Simulation summary

MACE-MPA-0+D3(BJ) (machine-learned potential) run on rock-salt ZnO (Fm-3m) finished: mean atomic volume = 10.0 Å^3/atom; vs experimental value: ZnO (P63mc): volume = 11.90 Å³/atom (298 K, diffraction)
PET-OMat-S+D3(BJ) (machine-learned potential) run on C4H4Cl2HgN2O (P2_1/c), at 1.5 GPa finished: mean atomic volume = 12.3 Å^3/atom; vs experimental value: C4H4Cl2HgN2O (P21/c) at ambient pressure: volume = 13.60 Å³/atom (295 K, diffraction)
r²SCAN run on Hf5Zn4Al (P4/mmm) finished: mean atomic volume = 17.8 Å^3/atom
PET-MAD-S 1.6 (machine-learned potential) run on Al7P2AsSb4 (R3m) finished: mean atomic volume = 25.8 Å^3/atom
r²SCAN run on DyZn12 (I4/mmm) finished: mean atomic volume = 15.1 Å^3/atom
MACE-MPA-0 (machine-learned potential) run on Hf3ScAg4 (I4mm) finished: mean atomic volume = 19.5 Å^3/atom
r2SCAN+D3(BJ) run on ZnCdAl2Br8 (P1) finished: mean atomic volume = 30.6 Å^3/atom
r²SCAN run on Cs3Ag2YF9 (P-3m1) finished: mean atomic volume = 18.7 Å^3/atom
MACE-MPA-0 (machine-learned potential) run on Ru3Cu (Pmm2) finished: mean atomic volume = 13.4 Å^3/atom
r²SCAN run on Ga2AlB2P5 (Cm) finished: mean atomic volume = 16.6 Å^3/atom
SCAN+rVV10 run on SrAg5 (P6/mmm), +3% biaxial strain in the (11-20) plane finished: mean atomic volume = 21.7 Å^3/atom; vs experimental value: unstrained SrAg5 (P6/mmm): volume = 21.47 Å³/atom (diffraction)
SevenNet-l3i5 (machine-learned potential) run on VSn2 (Fddd) finished: mean atomic volume = 20.6 Å^3/atom; vs experimental value: volume = 20.24 Å³/atom (diffraction)
r2SCAN+rVV10 run on Ru(NH3)2(NO)Cl3 (P2_1/c) finished: mean atomic volume = 12.6 Å^3/atom
r2SCAN+rVV10 run on RbCuThS3 (Cmcm) finished: mean atomic volume = 25.7 Å^3/atom
SG4 run on Zn5SSe3Te (Imm2) finished: mean atomic volume = 22.7 Å^3/atom
GGA-PBEsol run on Sr3NiO (Pm-3m) finished: mean atomic volume = 25.0 Å^3/atom
r²SCAN run on CaY5Al2 (I4/mmm) finished: mean atomic volume = 27.9 Å^3/atom
vdW-DF3-opt1 run on NiAs-type VS (P6_3/mmc) finished: mean atomic volume = 13.0 Å^3/atom; vs experimental value: volume = 14.21 Å³/atom (diffraction)
HSE run on Ni2PdS4 (Cmmm), at 6 GPa finished: mean atomic volume = 14.6 Å^3/atom
GGA-PBEsol run on NaIrS2 (P3m1) finished: mean atomic volume = 19.3 Å^3/atom
r²SCAN run on Li2Ti3O7 (P21/m) finished: mean atomic volume = 10.9 Å^3/atom
r²SCAN run on SrCaY2S4 (P2/m) finished: mean atomic volume = 22.9 Å^3/atom
GGA-PBEsol run on Rh2Ir3Pt3 (C222) finished: mean atomic volume = 14.2 Å^3/atom
SevenNet-l3i5 (machine-learned potential) run on Hf5MoRu4 (P4/mmm) finished: mean atomic volume = 17.4 Å^3/atom
r²SCAN run on LiPuO2 (P2_1/c) finished: mean atomic volume = 14.3 Å^3/atom
r2SCAN+rVV10 run on Bi2Ti3O9 (Ima2) finished: mean atomic volume = 12.5 Å^3/atom
r²SCAN run on Li2Sr8B20O36(B2O5)(OH)2 (P-1) finished: mean atomic volume = 10.4 Å^3/atom; vs experimental value: volume = 10.34 Å³/atom (293 K, diffraction)
GGA-PBEsol run on CV2 (P-3m1) finished: mean atomic volume = 10.6 Å^3/atom; vs experimental value: CV2 (Pbcn): volume = 10.99 Å³/atom (diffraction)
BEEF-vdW run on CrSi (P213) finished: mean atomic volume = 12.0 Å^3/atom; vs experimental value: volume = 12.33 Å³/atom (diffraction)
r²SCAN run on NiRu2Ir6 (C2/m) finished: mean atomic volume = 13.7 Å^3/atom
r2SCAN+U run on Ca2CoAlO5 (Ima2) finished: mean atomic volume = 11.7 Å^3/atom
HSE run on LaCuPb (P6_3mc) finished: mean atomic volume = 25.6 Å^3/atom